When WZ AlAs is calculated with PET-OMAD-S (machine-learned potential), the K_0 is 70 GPa. As measured, AlAs (zincblende, F-43m) has a bulk modulus of 77 GPa. When hexagonal Ge2Sb2Te5 (space group P-3m1, trigonal) is calculated with HSE06, the calculated bandgap energy is 0.58 eV. Experimentally, Ge2Sb2Te5 (P-3m1) has an optical gap of 0.5 eV (hexagonal). When In2HgCa (space group Cmcm, orthorhombic) is calculated with r2SCAN, the volume is 26.0 A^3/atom. We ran r2SCAN on Rh6Nb2B (space group P-3m1, trigonal) and found that its magnetic moment per atom is 0.00 Bohr magnetons per atom. We ran the study of a defect in HSE06 (on r2SCAN's structures) on a H_{i} center in RuMg2H6 (space group Fm-3m, cubic) and found that its HSE06 donor charge transition level below the conduction band minimum is 0.97 eV, its HSE06 defect acceptor level above the VBM is 3.56 eV and its HSE06 ionization energy of the deepest defect level, measured from the nearer band edge is 0.97 eV. We ran PBE on NiPd2IrGe2 (space group P4/nmm, tetragonal) and found that its N(E) within ~0.4 eV of E_F is 0.448 states/eV per atom. When Ta2NiS5 (space group Cmcm, orthorhombic) is calculated with PBE, the volume is 22.6 A^3/atom. When SbCuS2 (space group P3m1) is calculated with revPBE, the volume is 21.5 A^3/atom. Experimentally, SbCuS2 (Pnma) has a volume of 20.69 Å³/atom (diffraction).